{"compound": "GaO3Sc", "space_group": "C2/c", "method": "GW (G₀W₀@r²SCAN)", "computed VBM–CBM gap [eV]": 5.92}
{"compound": "Al3Ni2", "space_group": "Immm", "system": "biaxial ε∥ = -2%, (100) plane", "method": "PBEsol", "computed VBM–CBM gap [eV]": 0.00}
{"compound": "BiInSe3", "space_group": "Pnma", "observed": "BiInSe3 (alloy, R-3m): band gap = 0.85 eV (film, optical)", "method": "HSE06", "computed VBM–CBM gap [eV]": 1.73}
{"compound": "GaO6Tb3", "space_group": "Cmc21", "method": "r²SCANh", "remark": "4f levels left out", "computed VBM–CBM gap [eV]": 5.19}